Calculated properties

## CsSb2S4 (space group P-1)
HSE06 results
theoretical lowest direct bandgap: 2.31 eV
theoretical fundamental gap including spin–orbit effects: 1.91 eV
theoretical minimum direct band gap with spin-orbit coupling: 2.29 eV
measured: optical gap 2.05 eV (at an unstated temperature)

## chalcopyrite CuGaSe2 (space group I-42d), -0.8% biaxial strain in the (110) plane
PBEsol results
median optical excitation energy: 3.138 eV
total energy per atom referenced to zero strain: 1.178 meV per atom
half-trace of the in-plane stress tensor (compression negative): -1.046 GPa